Simulation summary

- Fe3Pd [Fm-3m], double counting: fixed, kelvin: 600: PBEsol+DMFT at 600 K with a fixed double counting, paramagnetic DMFT-calculated electronic gap of the paramagnet 0.0 eV, maximum single-axis long-lived local moment of the paramagnetic phase from DMFT 2.5 μB, maximum instantaneous local moment along a single axis (DMFT) 2.77 μB
- Gd2Co7-type La2Ni7, double counting: fixed, kelvin: 600: PBEsol+DMFT at 600 K with a fixed double counting spectral weight on magnetic ions normalised to the total at the poorer edge of the DMFT energy gap, assigned 0 if there is no gap or a broad band sets it 0.0 %
- Au2SnTe3 [Imm2], (100) surface, t_film = 9.1 Å: PBEsol mean distance to the closest neighbouring atom 2.671 Å, z_max − z_min of the slab's atomic positions 7.076 Å, shortest nearest-neighbor distance 2.611 Å
- Ni3O4 [Fd-3m], double counting: following, kelvin: 600: PBEsol+DMFT at 600 K spectral weight on magnetic ions normalised to the total at the poorer edge of the DMFT energy gap, assigned 0 if there is no gap or a broad band sets it 27 %
- monoclinic Nb6C5: PBE V/N 12.3 Å³/atom; vs expt.: volume 12.00 Å³/atom (diffraction)
- K2CoSb2 [Cmmm]: the learned potential PET-OMATPES, at its own relaxed structure and not DFT's MLFF-relaxed volume 30.98 Å³/atom, MLIP formation energy of the MLIP-relaxed structure -0.286 eV/atom, ML-predicted energy above hull at the ML-relaxed geometry 203 meV atom⁻¹
- Ca2NH [P-3m1]: PET-OMAD-S (machine-learned potential) softest optical mode frequency at q = 0 (negative if unstable) 180.5 1/cm
- Rb2ZnMn2S4 [P42/nnm]: r2SCAN formation energy from the elements -1.22 eV/atom